DFT results

ordered Hg0.5Cd0.5S (R3m, no. 160) by GGA-PBEsol → lowest optical phonon at the zone centre (negative if imaginary) 31.51 cm⁻¹, mean linear thermal expansion coefficient at 300 K 3.694 10⁻⁶/K, mean Grüneisen parameter at 300 K 0.438, heat capacity at constant pressure at 300 K 46.68 J/(mol K), entropy at 298.15 K 79.24 J/(mol K)
B4 MgSe by GGA-PBEsol → lowest optical phonon at the zone centre (negative if imaginary) 54.19 cm⁻¹, mean linear thermal expansion coefficient at 300 K 4.172 10⁻⁶/K, mean Grüneisen parameter at 300 K 0.407, heat capacity at constant pressure at 300 K 46.10 J/(mol K), entropy at 298.15 K 67.00 J/(mol K); vs measured: MgSe (rock salt, Fm-3m): heat capacity = 47.98 J/(mol K) (298 K), standard entropy = 62.76 J/(mol K) (298 K)
AlBP2 (R3m, no. 160) by PET-OMAD-S (machine-learned potential) → lowest optical phonon at the zone centre (negative if imaginary) 132.2 cm⁻¹, mean linear thermal expansion coefficient at 300 K 3.692 10⁻⁶/K, thermal expansion coefficient across the c axis at 300 K 5.973 10⁻⁶/K, thermal expansion coefficient along the c axis at 300 K -0.870 10⁻⁶/K, mean Grüneisen parameter at 300 K 0.577, heat capacity at constant pressure at 300 K 74.92 J/(mol K)
CsInSe2 (I4/mcm) by PET-OMAD-S (machine-learned potential) → lowest optical phonon at the zone centre (negative if imaginary) 47.72 cm⁻¹, mean linear thermal expansion coefficient at 300 K 27.44 10⁻⁶/K, thermal expansion coefficient across the c axis at 300 K 33.46 10⁻⁶/K, thermal expansion coefficient along the c axis at 300 K 15.39 10⁻⁶/K, mean Grüneisen parameter at 300 K 1.234, heat capacity at constant pressure at 300 K 99.96 J/(mol K)
Ti (P6/mmm, no. 191) by GGA-PBEsol → lowest optical phonon at the zone centre (negative if imaginary) 137.6 cm⁻¹, mean linear thermal expansion coefficient at 300 K 8.452 10⁻⁶/K, thermal expansion coefficient across the c axis at 300 K 10.70 10⁻⁶/K, thermal expansion coefficient along the c axis at 300 K 3.962 10⁻⁶/K, mean Grüneisen parameter at 300 K 1.249, heat capacity at constant pressure at 300 K 24.16 J/(mol K); vs measured: linear thermal expansion coefficient = 8.36 10⁻⁶/K (polycrystal, 300 K, X-ray diffraction), linear thermal expansion coefficient = 8.44 10⁻⁶/K (polycrystal, in the basal plane, 300 K, X-ray diffraction), linear thermal expansion coefficient = 8.25 10⁻⁶/K (polycrystal, along c, 300 K, X-ray diffraction); Ti (P63/mmc): Grüneisen parameter = 1.18 (at normal volume (V/V0 = 1)), heat capacity = 25 J/(mol K) (298.15 K, evaluated compilation)
TiZr2N3 (I4/mmm) by PET-OMAD-S (machine-learned potential) → lowest optical phonon at the zone centre (negative if imaginary) 167.9 cm⁻¹, mean linear thermal expansion coefficient at 300 K 8.368 10⁻⁶/K, mean Grüneisen parameter at 300 K 2.052, heat capacity at constant pressure at 300 K 118.08 J/(mol K), entropy at 298.15 K 111.90 J/(mol K)
CaGaGeH (P3m1, no. 156) by GGA-PBEsol → lowest optical phonon at the zone centre (negative if imaginary) 149.5 cm⁻¹, mean linear thermal expansion coefficient at 300 K 15.85 10⁻⁶/K, thermal expansion coefficient across the c axis at 300 K 11.46 10⁻⁶/K, thermal expansion coefficient along the c axis at 300 K 24.62 10⁻⁶/K, mean Grüneisen parameter at 300 K 1.295, heat capacity at constant pressure at 300 K 79.04 J/(mol K)
antifluorite Li2S (Fm-3m, no. 225) by PET-OMAD-S (machine-learned potential) → lowest optical phonon at the zone centre (negative if imaginary) 331.2 cm⁻¹, mean linear thermal expansion coefficient at 300 K 25.67 10⁻⁶/K, mean Grüneisen parameter at 300 K 1.312, heat capacity at constant pressure at 300 K 64.53 J/(mol K), entropy at 298.15 K 60.06 J/(mol K); vs measured: standard entropy = 60.7 J/(mol K) (cubic, 298 K)
RbLaO2 (R-3m, no. 166) by PET-OMAD-S (machine-learned potential) → lowest optical phonon at the zone centre (negative if imaginary) 74.34 cm⁻¹, mean linear thermal expansion coefficient at 300 K 5.406 10⁻⁶/K, thermal expansion coefficient across the c axis at 300 K -1.578 10⁻⁶/K, thermal expansion coefficient along the c axis at 300 K 19.37 10⁻⁶/K, mean Grüneisen parameter at 300 K 0.709, heat capacity at constant pressure at 300 K 92.68 J/(mol K)
cubic perovskite CsCaF3 (Pm-3m, no. 221) by GGA-PBE → lowest optical phonon at the zone centre (negative if imaginary) 81.19 cm⁻¹, mean linear thermal expansion coefficient at 300 K 19.07 10⁻⁶/K, mean Grüneisen parameter at 300 K 1.337, heat capacity at constant pressure at 300 K 118.15 J/(mol K), entropy at 298.15 K 173.15 J/(mol K)
zircon-type LuVO4 by GGA-PBEsol → lowest optical phonon at the zone centre (negative if imaginary) 89.94 cm⁻¹, mean linear thermal expansion coefficient at 300 K 3.861 10⁻⁶/K, mean Grüneisen parameter at 300 K 0.693, heat capacity at constant pressure at 300 K 112.20 J/(mol K), entropy at 298.15 K 122.34 J/(mol K); vs measured: linear thermal expansion coefficient = 6.34 10⁻⁶/K (zircon, 298 to 1273 K, average over axes, high-temperature XRD)
CaMg2Bi2 (P-3m1, no. 164), at 2 GPa by GGA-PBEsol → lowest optical phonon at the zone centre (negative if imaginary) 60.06 cm⁻¹, mean linear thermal expansion coefficient at 300 K 12.65 10⁻⁶/K, thermal expansion coefficient across the c axis at 300 K 11.10 10⁻⁶/K, thermal expansion coefficient along the c axis at 300 K 15.77 10⁻⁶/K, mean Grüneisen parameter at 300 K 1.254, heat capacity at constant pressure at 300 K 120.40 J/(mol K)
ordered Ga0.25Al0.75As (R3m, no. 160) by PET-OMAD-S (machine-learned potential) → lowest optical phonon at the zone centre (negative if imaginary) 50.44 cm⁻¹, mean linear thermal expansion coefficient at 300 K 4.739 10⁻⁶/K, mean Grüneisen parameter at 300 K 0.579, heat capacity at constant pressure at 300 K 45.04 J/(mol K), entropy at 298.15 K 58.78 J/(mol K)
hexagonal La2O3 (P-3m1, no. 164) by GGA-PBEsol → lowest optical phonon at the zone centre (negative if imaginary) 103.9 cm⁻¹, mean linear thermal expansion coefficient at 300 K 12.61 10⁻⁶/K, thermal expansion coefficient across the c axis at 300 K 10.46 10⁻⁶/K, thermal expansion coefficient along the c axis at 300 K 16.89 10⁻⁶/K, mean Grüneisen parameter at 300 K 1.982, heat capacity at constant pressure at 300 K 110.10 J/(mol K); vs measured: linear thermal expansion coefficient = 11.9 10⁻⁶/K (298 to 1053 K), linear thermal expansion coefficient = 11.9 10⁻⁶/K (hexagonal), heat capacity = 108.8 J/(mol K) (298.15 K, evaluated compilation)
InI (Cmcm, no. 63), at 1 GPa by PET-OMAD-S (machine-learned potential) → lowest optical phonon at the zone centre (negative if imaginary) 31.56 cm⁻¹, mean linear thermal expansion coefficient at 300 K 34.01 10⁻⁶/K, mean Grüneisen parameter at 300 K 2.047, heat capacity at constant pressure at 300 K 52.58 J/(mol K), entropy at 298.15 K 113.54 J/(mol K); vs measured: InI (Cmcm) at ambient pressure: linear thermal expansion coefficient = 72 10⁻⁶/K (along c, 295 K, room-temperature value quoted from Sidorov et al.), heat capacity = 52.7 J/(mol K) (single crystal, 300 K), standard entropy = 130 J/(mol K) (298 K)
PdAuSn (I4/mmm, no. 139) by GGA-PBEsol → lowest optical phonon at the zone centre (negative if imaginary) 54.80 cm⁻¹, mean linear thermal expansion coefficient at 300 K 13.75 10⁻⁶/K, mean Grüneisen parameter at 300 K 2.368, heat capacity at constant pressure at 300 K 76.14 J/(mol K), entropy at 298.15 K 135.06 J/(mol K)
NbO (Pm-3m, no. 221) by GGA-PBEsol → lowest optical phonon at the zone centre (negative if imaginary) 165.4 cm⁻¹, mean linear thermal expansion coefficient at 300 K 4.956 10⁻⁶/K, mean Grüneisen parameter at 300 K 1.445, heat capacity at constant pressure at 300 K 40.44 J/(mol K), entropy at 298.15 K 39.58 J/(mol K); vs measured: linear thermal expansion coefficient = 4.8 10⁻⁶/K (295 to 1123 K, quoted in a table), heat capacity = 9.86 cal/(mol K) (298 K), standard entropy = 48.1 J/(mol K) (298 K)
RhTe (P6_3/mmc, no. 194) by PET-OMAD-S (machine-learned potential) → lowest optical phonon at the zone centre (negative if imaginary) 83.34 cm⁻¹, mean linear thermal expansion coefficient at 300 K 12.63 10⁻⁶/K, thermal expansion coefficient across the c axis at 300 K 14.56 10⁻⁶/K, thermal expansion coefficient along the c axis at 300 K 8.771 10⁻⁶/K, mean Grüneisen parameter at 300 K 2.500, heat capacity at constant pressure at 300 K 49.70 J/(mol K)
CuGeP2 (I-42d, no. 122) by PET-OMAD-S (machine-learned potential) → lowest optical phonon at the zone centre (negative if imaginary) 91.88 cm⁻¹, mean linear thermal expansion coefficient at 300 K 4.576 10⁻⁶/K, mean Grüneisen parameter at 300 K 0.622, heat capacity at constant pressure at 300 K 88.72 J/(mol K), entropy at 298.15 K 112.48 J/(mol K)
ordered Sc0.5Ga0.5N (R-3m, no. 166) by PET-OMAD-S (machine-learned potential) → lowest optical phonon at the zone centre (negative if imaginary) 147.0 cm⁻¹, mean linear thermal expansion coefficient at 300 K 9.102 10⁻⁶/K, thermal expansion coefficient across the c axis at 300 K 9.915 10⁻⁶/K, thermal expansion coefficient along the c axis at 300 K 7.476 10⁻⁶/K, mean Grüneisen parameter at 300 K 1.900, heat capacity at constant pressure at 300 K 39.44 J/(mol K)
MgAg2In (Fm-3m, no. 225) by GGA-PBEsol → lowest optical phonon at the zone centre (negative if imaginary) 86.39 cm⁻¹, mean linear thermal expansion coefficient at 300 K 22.95 10⁻⁶/K, mean Grüneisen parameter at 300 K 2.613, heat capacity at constant pressure at 300 K 102.20 J/(mol K), entropy at 298.15 K 174.68 J/(mol K)
InB3P4 (I-42m, no. 121) by PET-OMAD-S (machine-learned potential) → lowest optical phonon at the zone centre (negative if imaginary) 157.3 cm⁻¹, mean linear thermal expansion coefficient at 300 K 3.014 10⁻⁶/K, mean Grüneisen parameter at 300 K 0.566, heat capacity at constant pressure at 300 K 142.08 J/(mol K), entropy at 298.15 K 127.84 J/(mol K)
half-Heusler HfPdSn (F-43m, no. 216) by GGA-PBEsol → lowest optical phonon at the zone centre (negative if imaginary) 153.0 cm⁻¹, mean linear thermal expansion coefficient at 300 K 7.639 10⁻⁶/K, mean Grüneisen parameter at 300 K 1.648, heat capacity at constant pressure at 300 K 72.54 J/(mol K), entropy at 298.15 K 108.90 J/(mol K)
half-Heusler TiPtGe (F-43m, no. 216), at 6 GPa by GGA-PBEsol → lowest optical phonon at the zone centre (negative if imaginary) 212.1 cm⁻¹, mean linear thermal expansion coefficient at 300 K 5.859 10⁻⁶/K, mean Grüneisen parameter at 300 K 1.514, heat capacity at constant pressure at 300 K 69.15 J/(mol K), entropy at 298.15 K 87.51 J/(mol K)